Within r2SCAN, Li2HgAl [F-43m] is found to have a volume of 16.3 Å³/atom.
Within PBEsol, CaTiN2 [I-42d] is found to have a volume of 14.0 Å³/atom. Measurements on CaTiN2 (Pmmn) find a volume of 13.41 Å³/atom (293 K, diffraction).
Within r2SCAN+U, CaMn2O4 [Pbcm] is found to have a density of 4.64 g/cm³ and an energy above competing phases of -47 meV/atom. Experimentally, CaMn2O4 (Pbcm) has a density of 4.63 g/cm³ (marokite, single crystal, X-ray density).
Within r2SCAN, Rb2RuBr6 [I4/mmm] is found to have a largest atomic moment of 1.42 μB and a magnetisation of 0.00 T.
Within r2SCAN, SrAl2Si2 [P-3m1] is found to have a volume of 22.6 Å³/atom.
Within r2SCAN+rVV10, BaCoSe2 [C2/c] is found to have a density of 5.49 g/cm³, an energy above competing phases of 65 meV/atom and a cohesive energy of 4.44 eV/atom.
Within HSE06, LiTl2YF6 [Fm-3m] is found to have a formation energy of -3.01 eV/atom.
Within PET-OMat-S (machine-learned potential), dolomite CaMgC2O6 [R-3] (-3% biaxial strain in the (0001) plane) is found to have a mean lattice thermal conductivity at 300 K of 6.372 W/(m K), a lattice thermal conductivity across the c axis at 300 K of 6.755 W/(m K), a lattice thermal conductivity along the c axis at 300 K of 5.606 W/(m K) and a mean lattice thermal conductivity at 300 K with a single isotope of each element of 6.411 W/(m K). As measured, unstrained CaMgC2O6 (dolomite, R-3) has a thermal conductivity of 5.5 W/(m K) (polycrystal, 298 K, average over crystal orientations), a thermal conductivity of 4.7 W/(m K) (single crystal, in the basal plane, 298 K) and a thermal conductivity of 4.3 W/(m K) (single crystal, along c, 298 K).
Within derived from HSE06 and from r2SCAN's bands fitted to HSE06's (with spin-orbit coupling), Pd2ICl3 [P1] (temperature: 300, bands: hse06, carriers: holes, doping: 19) is found to have a theoretical band gap with spin-orbit coupling of 1.33 eV.
Within r2SCAN, LiHf6Be22 [Fm-3m] is found to have a density of 6.66 g/cm³, an energy above competing phases of 31 meV/atom, a cohesive energy of 4.45 eV/atom and a states at Fermi level of 0.35 per eV per atom.
Within the Bethe-Salpeter equation (on r2SCAN's bands, from G0W0's gap), magnesium wolframate (MgWO4) [C2/m] (gap: G0W0) is found to have a theoretical photon energy of the first bright exciton (counted from G0W0's gap) of 5.52 eV.
LiSn [Pm-3m] was studied in r2SCAN+rVV10, where its formation energy equals -0.32 eV/atom. Experimentally, LiSn (ζ) has a formation enthalpy of -70.2 kJ/mol.
Within PBE+D3, SnSSe [P2/m] (+1% uniaxial strain along [001]) is found to have a lowest optical phonon at the zone centre (negative if imaginary) of 64.83 cm⁻¹.
beta2-Na2ThF6 was studied in r2SCAN+rVV10, where its magnetic moment equals 0.00 μB/atom.
stannous chlorofluoride (SnClF) [Pnma] was studied in HSE06, where its theoretical least direct gap equals 4.28 eV.
rocksalt strontium monoselenide [Fm-3m] was studied in LDA, where its hole mass (harmonic mean over directions) equals 0.395 m_e.
Within r2SCAN, Zr5AlSn2 [I4/mcm] is found to have a density of 6.85 g/cm³, an energy above competing phases of -20 meV/atom, a cohesive energy of 5.41 eV/atom and a states at Fermi level of 0.83 per eV per atom.
Ba2PdI4 [P4/mmm] was studied in r2SCAN+rVV10, where its formation energy equals -1.42 eV/atom.
Within HSE06, sodium hexafluorophosphate (NaPF6) [P63/m] is found to have a theoretical band gap of 9.87 eV.
Lu2SbS3Br3 [P21/m] was studied in r2SCAN+D4, where its volume equals 28.8 Å³/atom.
Ba2Co2O5 [C2/c] was studied in r2SCAN+U, where its theoretical least direct gap equals 1.62 eV.
K5As2O4(N3)3 [P1] was studied in LDA, where its theoretical least direct gap equals 4.27 eV.
Within r2SCAN, ordered Hf0.5Zr0.5O2 [P-4m2] is found to have a theoretical band gap of 4.85 eV.
AgAlSiTe4 [I-4] was studied in r2SCAN, where its formation energy equals -0.25 eV/atom.